Calculated properties

Formula; Space group; Method; Bulk elastic modulus [GPa]; observed
Sc2Pd3Ge2; C2/m; r2SCAN; 124; -
GaPOS3; P1; HISS; 29; -
C15 ZrMo2; Fd-3m; vdW-DF-cx; 202; bulk modulus = 200.4 GPa (C15 Laves, polycrystal, sample with 5% Mo, corrected for porosity, ultrasonic pulse-echo)
Co4Si5; I4/mmm; SevenNet-0 (machine-learned potential); 228; -
Ti2Ag; I4/mmm; r2SCAN; 121; -
MgFe3O4; P2/m; r2SCAN+U; 171; Mg0.25Fe0.75O (alloy, Fm-3m): bulk modulus = 151.3 GPa (single-crystal XRD compression to 9 GPa)
Cd2HgSeTeS; C2; Stillinger-Weber (force field); 52; -
NiAlSi; F-43m; r2SCAN; 154; -
HfTaAg; P4/nmm; PBEsol; 151; -
Au3Ag4In2; C2/m; r2SCAN; 107; -
AgAlZrSe4; I-4; PET-OMAD-S (machine-learned potential); 24; -
MoOF4; P21/c; r2SCAN+rVV10; 17; -
Ba2SrMg; P4/mmm; r2SCAN; 12; -
Hf2Cr3Ir; P63/mmc; r2SCAN; 141; -
Ag4F3; P-3m1; r2SCAN+rVV10; 93; -
Ba2Ti6O13; C2/m; r2SCAN+U; 137; -
CaPd3P; P4/nmm; r2SCAN; 117; -
VRuPtPd; Pmmm; PET-MAD-S 1.6 (machine-learned potential); 238; -
Sc4PtNi2Ga; R-3m; r2SCAN; 116; -
Mn3Ta2O8; I41/a; r2SCAN; 141; -
LaYInCd; F-43m; PBEsol; 58; -
Mn3As; Pm-3n; PBEsol; 209; -
cubic double perovskite Sr2ScTaO6; -; r2SCAN; 169; -
BaAgGa6; P4/mmm; r2SCAN; 60; -
C8H9CuF8N4Sb; P4/nmm; r2SCAN+rVV10; 38; -
Rh2TiSn; I4/mmm; r2SCAN; 203; -
half-Heusler ScPtSb; F-43m; r2SCAN+rVV10; 128; -
Ca2Cu2Ag; P4/mbm; r2SCAN; 49; -
Ba3PdZn; P21/m; r2SCAN; 16; -
Li3MgPt4Te4; P-43m; r2SCAN+rVV10; 92; -
La4Si7; C2221; r2SCAN; 77; -
KPrS2; R-3m; r2SCAN+rVV10; 44; -